PBEsol predicts that Ga2GeSe (space group I-42d) (at 2 gigapascals) has a volume of 22.9 Å³ per atom.
r2SCAN gives AgTa2 (space group Fmmm) a volume of 17.7 Å³ per atom.
LDA predicts that zinc-blende BeSe (space group F-43m) (under biaxial strain of -0.8% in the (110) plane) has a volume of 16.3 Å³ per atom.
PET-OMAD-S (machine-learned potential) gives Be2Hg2MgS5 (space group Imm2) a volume of 19.8 Å³ per atom.
r2SCAN predicts that Sr5Au2Zn (space group I4/mcm) has a volume of 34.5 Å³ per atom.
r2SCAN predicts that ordered In0.5Al0.5Sb (space group P3m1) (under biaxial strain of -1.5% in the (0001) plane) has a volume of 31.5 Å³ per atom.
r2SCAN gives Cr4MoV5 (space group P4/mmm) a volume of 13.1 Å³ per atom.
r2SCAN predicts that LiGdYbS3 (space group C2/m) has a volume of 20.9 Å³ per atom.
r²SCAN+rVV10 predicts that MgTe (space group P4/m) has a volume of 42.8 Å³ per atom. In the lab, MgTe (P63mc) shows a volume of 33.00 Å³/atom (diffraction).
r2SCAN predicts that Zn2Au5Ag5 (space group C2/m) has a volume of 16.9 Å³ per atom.
r²SCAN+rVV10 gives Sb2Se (space group P2/m) a volume of 27.3 Å³ per atom.
LDA predicts that Ta2MgS4 (space group Imm2) (at 4 gigapascals) has a volume of 17.0 Å³ per atom.